Computed values

r²SCAN+rVV10 with HSE06 band edges predicts that antifluorite Be2C(111) with a cubic CdS(111)A overlayer has a valence band offset (CdS relative to Be2C) of -1.63 eV and a conduction band offset (CdS relative to Be2C) of -1.43 eV.
r²SCAN predicts that monoclinic Na5Li3Ti2S8 (C2/c) has a K/G of 1.82, a longitudinal sound velocity of 5.03 km/s, a transverse wave speed cT of 2.83 km/s, an average speed of sound of 3.15 km/s, a TD of 341 K and a κL,min of 0.79 W m⁻¹ K⁻¹.
r²SCAN gives orthorhombic Sc3RhZn2 (Cmmm) a scandium 3d density of states at the Fermi energy per eV per scandium atom of 0.75, a rhodium 4d density of states at the Fermi energy per eV per rhodium atom of 0.32 and a zinc 3d density of states at the Fermi energy per eV per zinc atom of 0.015.
r²SCAN + SOC gives monoclinic Cu2ZrS3 (P21/m) a spin-splitting energy ΔE (VB) of 0.00 meV, an α (VB spin splitting) of 0.00 eV Å, a CB spin splitting of 0.00 meV and a linear spin-splitting coefficient of the conduction band of 0.00 eV Å.
r²SCAN gives Sc5Co4Al (P4/mmm) a crystallographic density Dx of 4.94 g/cc.
HSEsol predicts that tetragonal MnCoZn2 (P4/mmm) has a magnetic moment per atom of 1.38 Bohr magnetons per atom.
r²SCAN+rVV10 gives glassy (TeO2)0.8(Li2O)0.1(Nb2O5)0.1 (remark: a learned potential made the glass) a Cahill-Pohl minimum thermal conductivity at room temperature of 0.62 W m⁻¹ K⁻¹, a Cahill-Pohl minimum thermal conductivity at high temperature of 0.65 W m⁻¹ K⁻¹, a longitudinal speed of sound of 3.34 km/s and a shear sound velocity of 1.94 km/s.
r²SCAN+U gives tetragonal Mg30ZnCrO32 (P4/mmm) a depth of the other spin channel's band edge below the valence band maximum of 3.31 eV and a width of the fully spin-polarized energy window above the CBM of 0.12 eV.
HSE06 predicts that electrons in trigonal Tm2O2S (P-3m1) has a Seebeck coefficient (1e+18 cm⁻³ doping, 900 K) of -668 μV/K, a Seebeck coefficient (1e+19 cm⁻³ doping, 900 K) of -470 μV/K, a Seebeck coefficient (1e+20 cm⁻³ doping, 900 K) of -276 μV/K and a Seebeck coefficient (1e+21 cm⁻³ doping, 900 K) of -114 μV/K.
r²SCAN gives orthorhombic VPd2 (Immm) (T = 600 K) a v_median of heat carriers along the axis of smallest κ of 2.0 km/s and a median lifetime of phonons carrying heat along the worst-conducting direction of 3.6 ps.
PBEsol gives tetragonal Li2HgBr4 (I-42m) an average volume per atom of 28.4 A^3/atom.
r²SCAN shifted to the HSE06 gap gives CaZnP2O7 (P21/c) a n(589 nm) nearly ⊥ ab of 1.65, a refractive index at 589 nm for light polarized along b of 1.65 and a n(589 nm) at 7° from the a axis of 1.67.
r²SCAN + SOC gives tetragonal LaCoNiGe2 (I-4m2) a spin magnetization μ₀M of 0.22 T.
r²SCAN + SOC predicts that rhombohedral Na4GaIr3S8 (R-3m) has a spin-splitting energy ΔE (VB) of 0.00 meV, an α (VB spin splitting) of 0.00 eV Å, a CB spin splitting of 0.00 meV and a linear spin-splitting coefficient of the conduction band of 0.00 eV Å.
r²SCAN predicts that tetragonal Ba3Hf2O5S2 (I4/mmm) has an energy offset between the first and second valence bands of 0.00 eV.
PBEsol predicts that SrOsRuO6 (P312) has an average volume per atom of 13.6 A^3/atom.
r²SCAN predicts that tetragonal HoZnSn2 (P4/nmm) has an interband imaginary permittivity ε″ at 0.5 eV of 80, an interband imaginary permittivity ε″ at 0.75 eV of 33, an interband imaginary permittivity ε″ at 1 eV of 21, an interband imaginary permittivity ε″ at 1.25 eV of 16, an interband imaginary permittivity ε″ at 1.5 eV of 18 and an interband imaginary permittivity ε″ at 2 eV of 25.
r²SCAN gives monoclinic Na2Mn2VSe6 (C2/m) a mean net atomic charge of Na from Bader analysis of 0.86 e, a mean net atomic charge of Mn from Bader analysis of 1.21 e, a mean net atomic charge of V from Bader analysis of 1.40 e and a mean net atomic charge of Se from Bader analysis of -0.92 e.
r²SCAN predicts that Zr6Co2Ga (Immm) has a mean net atomic charge of Zr from Bader analysis of 0.92 e, a mean net atomic charge of Co from Bader analysis of -1.95 e and a mean net atomic charge of Ga from Bader analysis of -1.65 e.
r²SCAN gives NiCo3Se4 (P-43m) a density of states at the Fermi level of 0.33 per eV per atom.
r²SCAN predicts that substitutional fluorine on the oxygen site complexed with a germanium vacancy defect in rutile GeO2 (remark: the host may rearrange around F_O–v_Ge(0); F_O–v_Ge can rearrange into a lower defect) has a metastable (0/1−) level relative to the valence band maximum of 0.28 eV.
PBEsol predicts that trigonal Cs2Li4ReO6 (P-3m1) (constrained to the Cs2Li4UO6 lattice) (remark: doubtful: two programs disagree under PBEsol) has a largest on-site spin moment of 0.422 Bohr magnetons.
r²SCAN gives orthorhombic Hf3Pd2N (Cmmm) a Drude plasma energy ħΩ_p of 3.74 eV, an RMS Fermi velocity of 3.64 ×10⁵ m/s, a ρλ of 14.5 ×10⁻¹⁶ Ω m², a lowest plasma frequency ωp of 3.39 eV, a largest principal value of ωp of 4.27 eV and a product of resistivity and electron mean free path along the most favourable axis of 11.5 ×10⁻¹⁶ Ω m².
PBEsol gives rhombohedral ZnSnTe2 (R-3m) (2/2 superlattice) an average volume per atom of 26.6 A^3/atom.
r²SCAN predicts that 2H-YCuO2 (P63/mmc) (-0.5% (0001) biaxial strain) has an average volume per atom of 15.2 A^3/atom.
a search for surface states (r²SCAN) gives tetragonal Cd5TeS4 (I-4) (remark: may differ on a face or cut of like energy) a calculated surface Eg with a semi-local functional of 1.37 eV.
r²SCAN gives orthorhombic Hf3NbGa2 (Cmmm) a calculated band gap with SOC of 0.00 eV.
a hybrid's calculation of manganese's light (HSE06 ΔSCF on r²SCAN+U's structure, scaled to measurement) predicts that monoclinic Sr3BrCl5 (C2/m) has a Mn²⁺ emission energy of 2.14 eV.
r²SCAN gives monoclinic SeS (C2) a powder d_eff of 21.9 pm/V, a largest nonlinear optical coefficient d with fundamental and second harmonic polarised in the same direction of 30.9 pm/V and a nonlinear optical Miller delta δM of 0.122 pm/V.
r²SCAN+rVV10 gives monoclinic SnTe2 (P21/m) a tin 5s density of states at the Fermi energy per eV per tin atom of 0.070, a tin 5p density of states at the Fermi energy per eV per tin atom of 0.057, a tellurium 5s density of states at the Fermi energy per eV per tellurium atom of 0.009 and a tellurium 5p density of states at the Fermi energy per eV per tellurium atom of 0.21.
vdW-DF3-opt2 predicts that a (11-20) film of CaAuAs (roughly 11 angstroms thick, using the ordered phase's crystallographic axes) (remark: doubtful) has a workfunction of 4.07 eV.
r²SCAN gives a neutral iron vacancy defect in cubic NbFeSb (F-43m) (Fe-rich growth conditions) an unrelaxed formation energy E_f of 2.52 eV.